Calculations on Mo₅Cr₃ in #65 with DFT-r2SCAN yield a bulk modulus K of 225 GPa.
Calculations on Ga₂S₅ in #87 with PET-MAD-S 1.6+D3(BJ) (machine-learned potential) yield a bulk modulus K of 36 GPa.
Calculations on lanthanum vanadate in #50 with PET-OMAD-S (machine-learned potential) yield a bulk modulus K of 117 GPa. Experimentally, LaVO4 (P21/c) has a bulk modulus of 106 GPa (equation of state).
With r²SCAN+rVV10, we obtain for AgSn₃Te₄ in #139 a bulk modulus K of 52 GPa.
With r²SCAN+D4, we obtain for PaGeTe in P4/nmm a bulk modulus K of 76 GPa.
Calculations on InCr₂Se₄ in #227 with DFT-r2SCAN yield a bulk modulus K of 68 GPa.
With DFT-r2SCAN, we obtain for HfNb₈ in #12 a bulk modulus K of 163 GPa.
With DFT-r2SCAN, we obtain for LiFe₆Ge₄ in #166 a bulk modulus K of 125 GPa.
With DFT-r2SCAN, we obtain for Mg2ScCr3S8 in R-3m a bulk modulus K of 83 GPa.
Calculations on Ca2Ir3ZnGa4 in P-4m2 with DFT-r2SCAN yield a bulk modulus K of 113 GPa.
Calculations on α-PbO2-type GeO2 in Pbcn with DFT-PBEsol yield a bulk modulus K of 240 GPa. Measurements on it find a bulk modulus of 256 GPa (powder, diamond-anvil X-ray diffraction).
With DFT-r2SCAN, we obtain for MgNi₃Sn₂ in #191 a bulk modulus K of 112 GPa.